First-principles data

crystal & space group & case & method & remark & ω$_{max}$(Γ) [cm-1] & observed \\
\hline
SiO$_2$ (silicon dioxide) & C222$_1$, No. 20 & shear strain of +3.6% between the [100] and [010] directions & r²SCAN & without LO-TO splitting & 1256 & unstrained SiO2 (P42/mnm): highest zone-centre phonon = 966.2 cm⁻¹ (Raman) \\
Au$_4$H$_4$SeS$_3$ & Cm, No. 8 & (100) in-plane biaxial strain of -0.8% & r2SCAN+D3(BJ) & without LO-TO splitting & 2517 & - \\
BaSr$_2$Sb$_2$ & P$\bar{3}$m1, No. 164 & - & r2SCAN+rVV10 & without LO-TO splitting & 138 & - \\
MgCr$_5$S$_8$ & I$\bar{4}$m2, No. 119 & - & r²SCAN & without LO-TO splitting & 396 & - \\